Computed values

We ran HSE06 on lead pyrotantalate in C2/m and found that its formation energy is -2.28 eV per atom.

When Nb2N3 (Pnma) is measured, the bulk modulus is 300 GPa (compression in a diamond anvil cell). When Nb$_{2}$N$_{3}$ in Pnma is calculated with r2SCAN, the bulk modulus is 327 GPa.

When C$_{12}$H$_{6}$N$_{2}$O$_{4}$Pb in Pmn2$_{1}$ is calculated with r2SCAN+rVV10, the mean electron effective mass is 2.00 electron masses.

We ran r2SCAN on Ir$_{3}$Cr in Pm$\bar{3}$m and found that its net magnetic moment is 0.33 μB per atom.